crystal & symmetry & functional & result & measured \\
\hline
chalcopyrite BeSiAs2 & I-42d, No. 122 & HSE06 & calculated lowest direct bandgap 1.66 eV; calculated band gap including spin-orbit coupling 1.55 eV & - \\
Ga4FeLiO8 & P2/m, No. 10 & r²SCAN+U & calculated lowest direct bandgap 2.24 eV & - \\
BaSiTeO6 & P312, No. 149 & r2SCAN & calculated lowest direct bandgap 4.42 eV & - \\
Sr2CdZnO2S2 & P3m1 & HSE06 & calculated lowest direct bandgap 3.20 eV; calculated band gap including spin-orbit coupling 3.18 eV & - \\
V2PaLi3S6 & C2/m, No. 12 & HSE06 & calculated lowest direct bandgap 2.48 eV; calculated band gap including spin-orbit coupling 2.27 eV & - \\
RhNiCa2O6 & P21/c, No. 14 & HSE06 & calculated lowest direct bandgap 1.09 eV & - \\
Ca3AsN & Pm-3m, No. 221 & GW (G₀W₀@r²SCAN) & calculated lowest direct bandgap 1.97 eV; Z_VBM 0.75; Z(CBM) 0.78; calculated band gap including spin-orbit coupling 1.93 eV; calculated direct gap E_g,dir with spin-orbit coupling included 1.93 eV & - \\
Mo3Fe2O12 & P-1, No. 2 & HSE06 & calculated lowest direct bandgap 3.65 eV & - \\
ThLi2P2 & P-3m1, No. 164 & HSE06 & calculated lowest direct bandgap 1.95 eV; calculated band gap including spin-orbit coupling 1.64 eV & - \\
Nb4Li3KO8 & P-3m1, No. 164 & HSE06 & calculated lowest direct bandgap 2.36 eV & - \\
CaNp(PO4)2 & C2 & r2SCAN & calculated lowest direct bandgap 1.43 eV; calculated band gap including spin-orbit coupling 1.25 eV & - \\
GeSe2 & P-3m1, No. 164 & HSE06+D3 & calculated lowest direct bandgap 1.17 eV; mass density 5.93 g/cm³; signed distance to the hull of all other phases (positive above) 106 meV per atom & GeSe2 (P21/c): band gap 2.5 eV (crystalline); GeSe2 (layered, α-GeS2 type, P21/c): density 4.39 g/cm³ \\
InMg2SbN4 & Pmn21, No. 31 & HSE06 & calculated lowest direct bandgap 2.24 eV & - \\
Cd4HgTe5 & I-4, No. 82 & r²SCANh & calculated lowest direct bandgap 1.30 eV; calculated band gap including spin-orbit coupling 1.02 eV; mass density 6.10 g/cm³; signed distance to the hull of all other phases (positive above) 4 meV per atom & Cd4HgTe5 (alloy, F-43m): band gap 1.05 eV (300 K, optical transmission) \\
ScYSe3 & Pnma, No. 62 & r2SCAN & calculated lowest direct bandgap 1.79 eV & - \\
La2TaO4Cl3 & Pmmn & HSE06 & calculated lowest direct bandgap 5.31 eV; calculated band gap including spin-orbit coupling 5.25 eV; calculated direct gap E_g,dir with spin-orbit coupling included 5.25 eV & - \\
GaCa2NaCl6 & R3, No. 146 & HSE06 & calculated lowest direct bandgap 4.87 eV; calculated band gap including spin-orbit coupling 4.86 eV & - \\
CaBaO2 & Pnma, No. 62 & GW (G₀W₀@r²SCAN) & calculated lowest direct bandgap 4.86 eV; Z_VBM 0.76; Z(CBM) 0.84; calculated band gap including spin-orbit coupling 4.86 eV; calculated direct gap E_g,dir with spin-orbit coupling included 4.86 eV & - \\
monoclinic HfO2 & P21/c, No. 14 & GW (G₀W₀@r²SCAN) & calculated lowest direct bandgap 6.27 eV; Z_VBM 0.78; Z(CBM) 0.83; calculated band gap including spin-orbit coupling 6.19 eV; calculated direct gap E_g,dir with spin-orbit coupling included 6.26 eV & smallest direct gap 5.61 eV (monoclinic, powder, 300 K, diffuse reflectance), band gap 5.7 eV (monoclinic) \\
SnHgAg2F8 & P2/m, No. 10 & HSE06 & calculated lowest direct bandgap 2.65 eV; calculated band gap including spin-orbit coupling 2.60 eV; calculated direct gap E_g,dir with spin-orbit coupling included 2.60 eV & - \\
LaSrAsTe & R3m, No. 160 & HSE06 & calculated lowest direct bandgap 1.82 eV; calculated band gap including spin-orbit coupling 1.13 eV; calculated direct gap E_g,dir with spin-orbit coupling included 1.73 eV & - \\
Tl2Ge2Se5 & C2/c & HSE06 & calculated lowest direct bandgap 2.25 eV; calculated band gap including spin-orbit coupling 2.04 eV; calculated direct gap E_g,dir with spin-orbit coupling included 2.16 eV & Tl2Ge2Se5 (monoclinic): band gap 2.0 eV \\
Mg2NiI6 & P-31m & HSE06 & calculated lowest direct bandgap 2.90 eV; calculated band gap including spin-orbit coupling 2.55 eV & - \\
Ga2SrI8 & C2/m, No. 12 & HSE06 & calculated lowest direct bandgap 3.31 eV; calculated band gap including spin-orbit coupling 2.94 eV; calculated direct gap E_g,dir with spin-orbit coupling included 2.99 eV & - \\
CdH2SCl2 & Cmc21, No. 36 & HSE06 & calculated lowest direct bandgap 4.84 eV; calculated band gap including spin-orbit coupling 4.73 eV & - \\
rock-salt BaO & Fm-3m & HSE06 & calculated lowest direct bandgap 3.27 eV & smallest direct gap 3.98 eV (NaCl type, single crystal, 2 K, direct gap at X point) \\
AuRb & Fm-3m, No. 225 & r²SCANh & calculated lowest direct bandgap 2.91 eV; mass density 5.51 g/cm³; signed distance to the hull of all other phases (positive above) 68 meV per atom & AuRb (CsCl type, Pm-3m): density 6.78 g/cm³ \\
FrInH4 & I41/amd & HSE06 & calculated lowest direct bandgap 5.30 eV; calculated band gap including spin-orbit coupling 5.05 eV; calculated direct gap E_g,dir with spin-orbit coupling included 5.22 eV & - \\
WBi14O24 & P1, No. 1 & HSE06 & calculated lowest direct bandgap 3.85 eV & - \\
hexagonal elpasolite GaNaCs2F6 & - & HSE06 & calculated lowest direct bandgap 8.66 eV; calculated band gap including spin-orbit coupling 8.61 eV & - \\
Tl4Te2SeS & Pmc21, No. 26 & HSE06 & calculated lowest direct bandgap 1.04 eV & - \\
LiYF4 & I41/a & r²SCAN0 & calculated lowest direct bandgap 11.67 eV; mass density 4.06 g/cm³; signed distance to the hull of all other phases (positive above) -8 meV per atom & band gap 10.0 eV (scheelite), density 3.99 g/cm³ (scheelite) \\